Computed values

Fe1 Li4 O12 Te2 V1 in P1 was studied in HSE06, where its calculated band gap Eg equals 2.7 eV.

Within r2SCAN+D3(BJ), Al1 C2 F4 Lu3 in Cm (on the lattice of Lu3ScC2F4) is found to have a calculated band gap Eg of 1.6 eV.

Within r2SCANh, Cu1 Li1 P6 Si4 in Cm (remark: doubtful) is found to have a calculated band gap Eg of 0.6 eV.

Within HSE06, a configurationally random alloy of ZnSi0.625Sn0.375As2 in I-42d is found to have a calculated band gap Eg of 1.5 eV.

Within HSE06, Cd1 Cu2 Se4 Sn1 in Fmm2 is found to have a calculated band gap Eg of 0.6 eV. Experimentally, Cd1 Cu2 Se4 Sn1 (I-42m) has a band gap of 0.96 eV.

Within HSE06, β-PdCl2 in R-3 is found to have a calculated band gap Eg of 2.5 eV.

Within HSE06, O11 Sr4 Ti4 in Amm2 is found to have a calculated band gap Eg of 0.0 eV.

A configurationally random alloy of Y1.167Gd1.833GaO6 in Cmc21 was studied in HSE06, where its calculated band gap Eg equals 5.3 eV.

Within DD-r2SCANH, Al2Se2Te in I41md is found to have a calculated band gap Eg of 3.8 eV.

Within r2SCAN, IrVO4 in Cmmm is found to have a calculated band gap Eg of 0.0 eV.

Within r2SCAN, Fe1 Ni6 Pd1 in P4/mmm is found to have a calculated band gap Eg of 0.0 eV.

Within HSE06, ScGaO3 in C2/m is found to have a calculated band gap Eg of 5.3 eV.

Within TM, Li1 Ni1 Y1 in Pmma (on the lattice of YNiCu) (remark: doubtful: the cell isn't fully relaxed) is found to have a calculated band gap Eg of 0.0 eV.

Within GFN1-xTB (tight binding), BN in P-6m2 (at 1.5 GPa) is found to have a calculated band gap Eg of 3.9 eV. In experiments on BN (P-6m2) at ambient pressure, the optical gap is 6.04 eV (deep-UV cryogenic micro-photoluminescence of the exciton).

Au1 Cu1 Ga2 Se4 in I-4 was studied in HSE06, where its calculated band gap Eg equals 0.9 eV.

Within r2SCAN+rVV10, As1 Ba6 Pd2 in C2/m is found to have a calculated band gap Eg of 0.0 eV.

Within HSE06, In1 Se6 Y3 in Cmc21 is found to have a calculated band gap Eg of 2.3 eV.

Within HSE06, I1 Se1 Y1 in Pmmn is found to have a calculated band gap Eg of 3.1 eV.

Within HSE06, C10H28Co2N2O18 in P-1 is found to have a calculated band gap Eg of 5.0 eV.

Ag5 Pt1 Y6 in Cmmm was studied in r2SCAN, where its calculated band gap Eg equals 0.0 eV.

Within GLLB-SC, Cd1 S1 Se5 Zn5 in P3m1 is found to have a calculated band gap Eg of 2.2 eV.

CuMnNp2O8 in Cmmm was studied in HSE06, where its calculated band gap Eg equals 0.7 eV.

C7H9AgF4O4S2 in P-1 was studied in HSE06, where its calculated band gap Eg equals 4.3 eV.

O4 Pt1 Sr2 in P-62m was studied in HSE06, where its calculated band gap Eg equals 2.4 eV.

Within GFN1-xTB (tight binding), Ag2CdI4 in I-42m (-2.4% biaxial strain in the (100) plane) is found to have a calculated band gap Eg of 2.7 eV.

As1 Mo3 in Pm-3n was studied in HSE06, where its calculated band gap Eg equals 0.0 eV.

Within r2SCAN, MnAlSi in P4/nmm is found to have a calculated band gap Eg of 0.0 eV.

Ba3 S6 Sr1 Zn2 in Cm was studied in r2SCAN, where its calculated band gap Eg equals 2.5 eV.

Within r2SCAN+rVV10, Ca6MnP5 in P63/mcm is found to have a calculated band gap Eg of 0.0 eV.

Within r2SCAN, Cr2 N3 Ti2 in Fmmm is found to have a calculated band gap Eg of 0.0 eV.

Within WC, Al4 Cu1 Ru1 in P4/mmm (+2.25% biaxial strain in the (001) plane, other dimensions held) is found to have a calculated band gap Eg of 0.0 eV.

Cu3 F1 S3 Te1 in R3m was studied in HSE06, where its calculated band gap Eg equals 1.7 eV.